First-principles data

With r²SCAN, we obtain for Eu2ScNbO6 [C2/m] a largest atomic moment of 6.63 μB, a magnetisation of 0.00 T and a lead of parallel spins over the best other order of -1 meV per magnetic atom.
Calculations on trigonal InGaAl2P4 [P3m1] (biaxially strained by +3% in the (0001) plane) with GGA-PBEsol yield a lowest optical phonon at the zone centre (negative if imaginary) of 52.95 cm⁻¹.
With r²SCAN, we obtain for cubic Rb2NaLuF6 [Fm-3m] a static dielectric constant of 9.3.
With PET-OMAD-S (machine-learned potential), we obtain for cubic antiperovskite Ca3NSb a volume of 22.1 Å³ per atom. Experiment gives Ca3NSb (Pm-3m) a volume of 22.87 Å³/atom (diffraction).
With r²SCAN+rVV10, we obtain for Pb2SeI2 [P-3m1] a formation energy of -0.70 eV per atom.
Calculations on tetragonal Ta3TiC4 [P4/mmm] with GGA-PBEsol yield a phonon-limited resistivity at 300 K of 16.2 μΩ cm.
With GGA-PBEsol, we obtain for Ti2AlB [P63/mmc] a density of states within about 0.2 eV of the Fermi level of 0.696 states/eV per atom, a shear modulus (Hill average) of 75.32 GPa, a Young's modulus (Hill average) of 185.9 GPa, an elastic constant C11 of 210.4 GPa, an elastic constant C12 of 82.74 GPa and an elastic constant C13 of 59.21 GPa.
Calculations on monoclinic Na2TiSi2O7·2H2O [C2] with HSE yield a calculated least direct gap of 5.52 eV.
Calculations on InBN2 [P-4m2] with GGA-PBEsol yield a volume of 9.9 Å³ per atom.
With HSE, we obtain for Lu4B2O9 [P21/c] a magnetic moment of 0.00 μB per atom.
With r²SCAN+U, we obtain for rhombohedral NiRuCl6 [R-3] a density of 3.73 g/cm³ and an energy above competing phases of 92 meV/atom.
Calculations on D022 hafnium trialuminide with GGA-PBEsol yield a phonon-limited resistivity at 300 K of 9.8 μΩ cm.